AlB2-type VB2 (space group P6/mmm) | PBEsol | lowest optical phonon at the zone centre (negative if imaginary): 481.7 cm⁻¹ | mean linear thermal expansion coefficient at 300 K: 5.366 10⁻⁶/K | thermal expansion coefficient across the c axis at 300 K: 3.446 10⁻⁶/K | thermal expansion coefficient along the c axis at 300 K: 9.206 10⁻⁶/K | mean Grüneisen parameter at 300 K: 1.464 | heat capacity at constant pressure at 300 K: 45.57 J/(mol K) [lab value: linear thermal expansion coefficient 7.6 10⁻⁶/K (300 to 1300 K), linear thermal expansion coefficient 4.7 10⁻⁶/K (in the basal plane, 300 K, high-temperature X-ray powder diffraction), linear thermal expansion coefficient 7.56 10⁻⁶/K (hexagonal), heat capacity 47 J/(mol K) (298.15 K)]
1T-PdTe2, at 2 gigapascals | PBEsol | lowest optical phonon at the zone centre (negative if imaginary): 84.17 cm⁻¹ | mean linear thermal expansion coefficient at 300 K: 10.91 10⁻⁶/K | mean Grüneisen parameter at 300 K: 1.532 | heat capacity at constant pressure at 300 K: 74.49 J/(mol K) | entropy at 298.15 K: 122.19 J/(mol K) [lab value: PdTe2 (Cd(OH)2 (C6) type, P-3m1) at ambient pressure: linear thermal expansion coefficient 30 10⁻⁶/K (along c, 293 to 557 K, high-temperature X-ray diffraction); PdTe2 (P-3m1) at ambient pressure: heat capacity 76.74 J/(mol K) (300.74 K), standard entropy 30.25 cal/(mol K) (298 K)]
GaAl3O6 (space group R3), temperature: 300 | self-consistent phonons (a learned potential corrected by r2SCAN, on DFT's structure as the potential relaxed it when warm) | vibrational free energy at 300 K by SCPH in a potential corrected to r2SCAN: 74.6 meV per atom | vibrational entropy at 300 K by SCPH in a potential corrected to r2SCAN: 117 J/(mol K) | temperature from which it is stable by SCPH in a potential corrected to r2SCAN: 0.0 K
HgMgSe2 (space group R3m) | PBEsol | lowest optical phonon at the zone centre (negative if imaginary): 31.25 cm⁻¹ | mean linear thermal expansion coefficient at 300 K: 3.332 10⁻⁶/K | mean Grüneisen parameter at 300 K: 0.342 | heat capacity at constant pressure at 300 K: 94.76 J/(mol K) | entropy at 298.15 K: 165.40 J/(mol K)
Na6BiH2Br (space group Fm-3m), temperature: 300 | self-consistent phonons (a learned potential corrected by r2SCAN+rVV10, on DFT's structure as the potential relaxed it when warm) | vibrational entropy at 300 K by SCPH in a potential corrected to r2SCAN: 342 J/(mol K) | temperature from which it is stable by SCPH in a potential corrected to r2SCAN: 0.0 K | anharmonicity σ, without zero-point motion, at 300 K by SCPH in a potential corrected to r2SCAN: 0.35
hcp Lu, at 0.5 gigapascals | PET-OMAD-S (machine-learned potential) | entropy at 298.15 K: 49.02 J/(mol K) [lab value: Lu (hcp, P63/mmc) at ambient pressure: standard entropy 50.96 J/(mol K) (298.15 K)]
AlB2-type ZrB2, at 5 gigapascals | PBEsol | lowest optical phonon at the zone centre (negative if imaginary): 474.1 cm⁻¹ | mean linear thermal expansion coefficient at 300 K: 4.242 10⁻⁶/K | thermal expansion coefficient across the c axis at 300 K: 3.654 10⁻⁶/K | thermal expansion coefficient along the c axis at 300 K: 5.416 10⁻⁶/K | mean Grüneisen parameter at 300 K: 1.305 | heat capacity at constant pressure at 300 K: 47.28 J/(mol K) [lab value: ZrB2 (P6/mmm) at ambient pressure: linear thermal expansion coefficient 6.66 10⁻⁶/K (in the basal plane, 300 to 1073 K, push-rod dilatometry), linear thermal expansion coefficient 5.9 10⁻⁶/K (along c, 300 K, high-temperature X-ray powder diffraction), heat capacity 48.24 J/(mol K) (298.15 K, adiabatic calorimetry); ZrB2 (hexagonal, P6/mmm) at ambient pressure: linear thermal expansion coefficient 6 10⁻⁶/K]
WVSi4 (space group P4/mmm) | PET-OMAD-S (machine-learned potential) | entropy at 298.15 K: 124.08 J/(mol K)
KAuTe (space group P6_3/mmc) | r2SCAN+rVV10, harmonic, at constant volume | harmonic heat capacity at 298 K by r2SCAN: 73.5 J/(mol K)
NaAuF4 (space group P4/mbm), element: Na | PBEsol, harmonic, at constant volume | harmonic heat capacity at 298 K by PBEsol: 129.0 J/(mol K)
D022 TiAl3 (space group I4/mmm) | PBEsol | entropy at 298.15 K: 89.44 J/(mol K) [lab value: standard entropy 94.6 J/(mol K) (γ, 298 K)]
hexagonal NbB2 | r2SCAN with the coupling to phonons | Sommerfeld coefficient γ in r2SCAN: 4.24 mJ/(mol K²) [lab value: Sommerfeld coefficient 2.331 mJ/(mol K²)]
Li4MgZn3As4 (space group P-43m) | PET-OMAD-S (machine-learned potential) | mean linear thermal expansion coefficient at 300 K: 16.22 10⁻⁶/K | mean Grüneisen parameter at 300 K: 1.234 | heat capacity at constant pressure at 300 K: 276.0 J/(mol K) | entropy at 298.15 K: 353.4 J/(mol K)
Li6NiCo2O6F3 (space group P-1) | harmonic phonons (r2SCAN+U, with PBEsol+U's Born charges) | mean phonon frequency by r2SCAN+U: 389 cm⁻¹ | top of the phonon spectrum by r2SCAN+U: 693 cm⁻¹ | zero-point energy by r2SCAN+U: 72.3 meV per atom | harmonic heat capacity at 298 K by r2SCAN+U: 333 J/(mol K)
Na7LiS4 (space group P-43m) | PET-OMAD-S (machine-learned potential) | mean linear thermal expansion coefficient at 300 K: 27.51 10⁻⁶/K | mean Grüneisen parameter at 300 K: 1.421 | heat capacity at constant pressure at 300 K: 290.3 J/(mol K) | entropy at 298.15 K: 375.8 J/(mol K)
LuTiO3 (space group Pnma) | r2SCAN+U, harmonic, at constant volume | harmonic heat capacity at 298 K by r2SCAN+U: 98.0 J/(mol K)
NiRuAl2 (space group Fm-3m) | PBE | mean linear thermal expansion coefficient at 300 K: 9.885 10⁻⁶/K | mean Grüneisen parameter at 300 K: 1.844 | heat capacity at constant pressure at 300 K: 91.36 J/(mol K) | entropy at 298.15 K: 100.68 J/(mol K)
KI2O5F (space group Pc) | r2SCAN+rVV10, harmonic | ratio of the lowest phonon gap's upper edge to its lower (1 if there is no gap) by r2SCAN: 1.05 | zero-point energy by r2SCAN: 56.0 meV per atom | vibrational entropy at 298 K by r2SCAN: 248.4 J/(mol K)
CaZr3As4 (space group Pm-3m), element: Zr | PBEsol, harmonic | ratio of the lowest phonon gap's upper edge to its lower (1 if there is no gap) by PBEsol: 1.19 | zero-point energy by PBEsol: 31.2 meV per atom | vibrational entropy at 298 K by PBEsol: 265.6 J/(mol K) | mean frequency of Zr's vibrations by PBEsol: 129 cm⁻¹ | mean force constant of Zr by PBEsol: 101 N/m | root-mean-square displacement of Zr along one axis at 0 K by PBEsol: 0.0406 Å
tetragonal YSi2 | r2SCAN+rVV10, harmonic | ratio of the lowest phonon gap's upper edge to its lower (1 if there is no gap) by r2SCAN: 1 | zero-point energy by r2SCAN: 40.8 meV per atom | vibrational entropy at 298 K by r2SCAN: 84.9 J/(mol K)
CuAu-ordered InGaSb2 (space group P-4m2) | PET-OMAD-S (machine-learned potential) | lowest optical phonon at the zone centre (negative if imaginary): 44.25 cm⁻¹ | mean linear thermal expansion coefficient at 300 K: 2.070 10⁻⁶/K | mean Grüneisen parameter at 300 K: 0.210 | heat capacity at constant pressure at 300 K: 96.20 J/(mol K) | entropy at 298.15 K: 168.40 J/(mol K)
hexagonal OsB2 | PET-OMAD-S (machine-learned potential) | entropy at 298.15 K: 45.27 J/(mol K)
AgGaTe2 (space group I-42d), element: Ag | a learned potential, harmonic, at constant volume, on a structure that the potential relaxed and DFT didn't | harmonic heat capacity at 298 K by a learned potential: 96.4 J/(mol K)
HfZrNi4Si4 (space group Cmmm) | PBEsol | mean linear thermal expansion coefficient at 300 K: 8.451 10⁻⁶/K | mean Grüneisen parameter at 300 K: 1.739 | heat capacity at constant pressure at 300 K: 223.0 J/(mol K) | entropy at 298.15 K: 252.8 J/(mol K)
HfNi2Si2 (space group I4/mmm) | PET-OMAD-S (machine-learned potential) | lowest optical phonon at the zone centre (negative if imaginary): 141.9 cm⁻¹ | mean linear thermal expansion coefficient at 300 K: 12.73 10⁻⁶/K | mean Grüneisen parameter at 300 K: 2.448 | heat capacity at constant pressure at 300 K: 112.05 J/(mol K) | entropy at 298.15 K: 134.35 J/(mol K)
MgCuGe (space group Pnma) | PET-MAD corrected by r2SCAN, by thermodynamic integration | melting point: 938 K | heat of fusion by a potential corrected by DFT: 45.9 kJ/mol | change of volume on melting by a potential corrected by DFT: 7.2 %
Zr3Ni3Sb4 (space group I-43d) | r2SCAN, harmonic, at constant volume | harmonic heat capacity at 298 K by r2SCAN: 236 J/(mol K)
scheelite CaWO4 | PET-OMAD-S (machine-learned potential) | lowest optical phonon at the zone centre (negative if imaginary): 72.25 cm⁻¹ | mean linear thermal expansion coefficient at 300 K: 10.86 10⁻⁶/K | mean Grüneisen parameter at 300 K: 1.074 | heat capacity at constant pressure at 300 K: 115.14 J/(mol K) | entropy at 298.15 K: 131.58 J/(mol K) [lab value: linear thermal expansion coefficient 14.1 10⁻⁶/K (scheelite, polycrystal, 298 to 1123 K, dilatometry), Grüneisen parameter 1.248 (tetragonal, 293 K, Hill average of measured adiabatic single-crystal elastic constants), heat capacity 110 J/(mol K) (tetragonal), standard entropy 126.4 J/(mol K) (298.15 K, evaluated compilation)]
DyPd2Sn (space group P6_3/mmc) | PBEsol, quasi-harmonic to first order, at constant pressure, with the electrons' part, if any | heat capacity at constant pressure at 300 K by PBEsol: 100.4 J/(mol K)
zincblende BP (space group F-43m) | PBEsol | mean linear thermal expansion coefficient at 300 K: 2.891 10⁻⁶/K | mean Grüneisen parameter at 300 K: 0.697 | heat capacity at constant pressure at 300 K: 29.38 J/(mol K) | entropy at 298.15 K: 19.816 J/(mol K) [lab value: linear thermal expansion coefficient 3.65 10⁻⁶/K (zincblende), heat capacity 29.6 J/(mol K) (300 K), standard entropy 27 J/(mol K)]
TiTaC2 (space group P4/mmm) | PBEsol | entropy at 298.15 K: 64.48 J/(mol K)
Al2PSb (space group P3m1) | PBEsol | lowest optical phonon at the zone centre (negative if imaginary): 64.20 cm⁻¹ | mean linear thermal expansion coefficient at 300 K: 3.115 10⁻⁶/K | thermal expansion coefficient across the c axis at 300 K: 3.719 10⁻⁶/K | thermal expansion coefficient along the c axis at 300 K: 1.905 10⁻⁶/K | mean Grüneisen parameter at 300 K: 0.412 | heat capacity at constant pressure at 300 K: 87.84 J/(mol K)